When TiNb2O3 (P4/mmm) is calculated with r²SCAN, from the Fermi surface, the ⟨ħω_p⟩ is 3.48 eV. When RbMo3O9 (P6/mmm) is calculated with r²SCAN+rVV10, from the Fermi surface, the ⟨ħω_p⟩ is 3.53 eV. Measurements on TiSi2 (Fddd) find a plasma energy of 4.2 eV (Drude fit to optical constants). We ran r²SCAN, from the Fermi surface on C54 TiSi2 (Fddd) and found that its ⟨ħω_p⟩ is 5.32 eV. We ran r²SCAN+rVV10, from the Fermi surface on Ni2SbTe2 (P63/mmc) and found that its ⟨ħω_p⟩ is 3.66 eV.